Computed values

Crystal & Symmetry & Case & Theory & Remark & Result & experimental value \\
\hline
MgZr2Sn & P4/mmm & - & r2SCAN meta-GGA & - & electric field gradient (EFG) Vzz at magnesium nuclei -2.33 ×10²¹ V/m²; electric field gradient asymmetry η at the magnesium nucleus 0.00; magnitude of CQ(Mg) 11.2 MHz; frequency of the uppermost Mg NQR line 3.36 MHz; electric field gradient (EFG) Vzz at zirconium nuclei -5.18 ×10²¹ V/m²; electric field gradient asymmetry η at the zirconium nucleus 0.90 & - \\
K2PdSe2 & Cmc2_1, orthorhombic & - & SevenNet-0 (machine-learned potential) & - & K0 24 GPa & - \\
LuZnPO & R-3m, rhombohedral & -2.4% [1-100] uniaxial strain, lateral dimensions fixed & r2SCAN meta-GGA & - & mean distance to the closest neighbouring atom 2.262 Å; shortest P–X distance (X in the first shell) 2.320 Å; maximum first-shell bond length around phosphorus 2.534 Å & - \\
MoN2 (molybdenum dinitride) & P-6m2, hexagonal & - & r2SCAN meta-GGA & - & V/N 9 Å^3/atom & - \\
Zn2Sn2S3Se & R3m & - & r2SCAN meta-GGA & doubtful: it relaxed to a cell whose proportions differ from the given one's by over 8% & V/N 27 Å^3/atom & - \\
Co2VGa & Fm-3m & - & optB88-vdW & - & net spin moment 0.5 μB per atom & saturation moment per atom = 0.4825 μB (L2_1 cubic full Heusler, 0 K, vibrating sample magnetometry) \\
NiCr2O6 & P-1, triclinic & - & r2SCAN+U shifted to the HSE06 gap & - & static refractive index n(0) 2.38; ε_inf 5.65; refractive index at 589 nm 2.56; birefringence in the long-wavelength limit 0.113; Δn(589 nm) 0.090; direct optical absorption onset E_onset at 1 μm⁻¹ 2.61 eV & - \\
SnGe3 & R3m, rhombohedral & neutral germanium-on-tin antisite defect (site 1 of 2), Ge-rich limit, 32-atom supercell & DFT-LDA & doubtful: it includes the strain energy of another functional's geometry & defect formation enthalpy ΔHf 0.4 eV & - \\
HfPSe & Immm, orthorhombic & - & r2SCAN meta-GGA & - & P–P nearest-neighbor distance 2.30 Å; distance between the nearest hafnium and selenium atoms 2.72 Å & - \\
Tl8HgS4 & R-3m & - & r2SCAN+rVV10 & - & mean Bader atomic volume of thallium 34.1 Å3; mean Bader atomic volume of mercury 29.6 Å3; mean Bader atomic volume of sulfur 27.2 Å3 & - \\
GdPd3 & Pm-3m, cubic & - & optB86b-vdW & in its own antiferromagnetic order & net spin moment 0.0 μB per atom & saturation moment per atom = 1.75 μB (cubic AuCu3 type, 1.8 K, isothermal magnetisation) \\
Ba2SeS & R-3m, rhombohedral & interstitial hydrogen atom & r2SCAN+rVV10 with HSE06 band edges & - & charge-state transition level (+1/-1) referenced to the VBM 1.82 eV; charge-state transition level (+1/-1) under the CBM 1.08 eV & - \\
Ca2BiInO6 & R-3, rhombohedral & - & r2SCAN meta-GGA & - & mh* (ab plane) 2.5 m0; hole eff. mass (c direction) 2.8 m0 & - \\
NbO2 & R3m & - & r2SCAN+D3(BJ) & - & theoretical E_gap 0.0 eV & NbO2 (I41/a): band gap = 0.88 eV \\
AgBiO3 (silver bismuthate) & Cmmm, orthorhombic & - & r2SCAN meta-GGA & - & average Ag Bader charge 0.97 e; average Bi Bader charge 2.21 e; average O Bader charge -1.06 e & - \\
Y3GeTaCl5 & P21/m & - & r2SCAN+rVV10 & - & E_form -1.9 eV atom⁻¹ & - \\
Zr4Zn3 & P6/mmm & - & r2SCAN meta-GGA & - & E_form -0.3 eV atom⁻¹ & - \\
In2GaP2Sb & P3m1 & - & GGA-PBEsol & - & length of lattice vector a 4.193 Å; unit-cell edge length c 10.44 Å; ρ 5.048 g/cm3; mean distance to the closest neighbouring atom 2.542 Å & - \\
orthorhombic CsMgH3 & - & - & r2SCAN meta-GGA & - & mh* (∥ a) 1.2 m0; hole effective mass along the b axis 1.7 m0; hole eff. mass (c direction) 5.2 m0 & - \\
In3Ga4SbAs6 & R3m, rhombohedral & -1% isotropic strain within the (0001) plane & r2SCAN meta-GGA & - & strain along the (0001) plane normal 0.505 % & - \\
Sc2AgAl2 & P4/mbm, tetragonal & neutral aluminum interstitial, calculated in a cell of 30 atoms & mBEEF & - & near-Fermi-level density of states (DOS, window half-width ≈ 0.4 eV) 0.557 states/eV per atom & - \\
YSc2Mg & I4/mmm, tetragonal & - & r2SCAN meta-GGA & - & N(EF) 0.79 per eV per atom & - \\
K3ReO2(CN)4 & P-1 & electrons & HSE06 + spin-orbit coupling & The electrons are so heavy that they may hop rather than move in bands, which the calculation assumes & S at carrier concentration 1e+18 cm⁻³ and T = 600 K -766 μV/K; S at carrier concentration 1e+19 cm⁻³ and T = 600 K -568 μV/K; S at carrier concentration 1e+20 cm⁻³ and T = 600 K -369 μV/K; S at carrier concentration 1e+21 cm⁻³ and T = 600 K -161 μV/K & - \\
Fe3InSn2 & P6/mmm, hexagonal & - & HSE12s & not the ground state; doubtful & lowest optical phonon frequency at Γ (imaginary shown as negative) 52.20 1/cm & - \\
C3H8Cl5N2NaO2Os & P-1, triclinic & - & r2SCAN+rVV10 & - & distance between the nearest osmium and chlorine atoms 2.31 Å; distance between the nearest sodium and oxygen atoms 2.33 Å & - \\
MnIrPd6 & Fm-3m, cubic & - & r2SCAN meta-GGA & - & electric field gradient (EFG) Vzz at manganese nuclei -0.14 ×10²¹ V/m²; electric field gradient asymmetry η at the manganese nucleus 0.00; magnitude of CQ(Mn) 1.08 MHz; frequency of the uppermost Mn NQR line 0.324 MHz; electric field gradient (EFG) Vzz at palladium nuclei -2.56 ×10²¹ V/m²; electric field gradient asymmetry η at the palladium nucleus 0.53 & - \\
EuYF5 & C2/c & 151Eu Mössbauer spectrum & r2SCAN meta-GGA & - & δIS (Eu, rel. to EuF3) -15.6 mm/s; Eu quadrupole coupling constant 11.00 mm/s; electric field gradient (EFG) Vzz at europium nuclei 8.75 ×10²¹ V/m²; electric field gradient asymmetry η at the europium nucleus 0.38 & - \\
TiV2O6 & Cm, monoclinic & - & HSE06 hybrid DFT & - & theoretical Eg (direct) 2.64 eV & - \\
CuPt-ordered Ga2AsP & - & - & r2SCAN meta-GGA & - & maximum thickness-shear electromechanical coupling coefficient k² 0.5 %; maximum effective transverse piezoelectric stress constant of a clamped thin film 0.20 C/m²; largest piezoelectric energy harvesting (PEH) figure of merit 0.4 GPa & - \\
IrGa3 & P42/mnm & - & r2SCAN meta-GGA & - & distance between the nearest iridium and gallium atoms 2.45 Å & - \\
ZrTiO4 (zirconium titanate) & P2/c, monoclinic & titanium interstitial & HSE06 hybrid DFT & further charges may be stable & charge-state transition level (+4/+3) referenced to the VBM 3.20 eV; charge-state transition level (+4/+3) under the CBM 1.55 eV; charge-state transition level (+3/+2) referenced to the VBM 3.45 eV; charge-state transition level (+3/+2) under the CBM 1.29 eV; charge-state transition level (+2/+1) referenced to the VBM 3.97 eV; charge-state transition level (+2/+1) under the CBM 0.77 eV & - \\
Mg3Y4Ru2 & P2/m, monoclinic & neutral ruthenium-on-magnesium antisite defect (10-fold site), calculated in a cell of 36 atoms & GGA-PBEsol & - & near-Fermi-level density of states (DOS, window half-width ≈ 0.4 eV) 0.810 states/eV per atom & - \\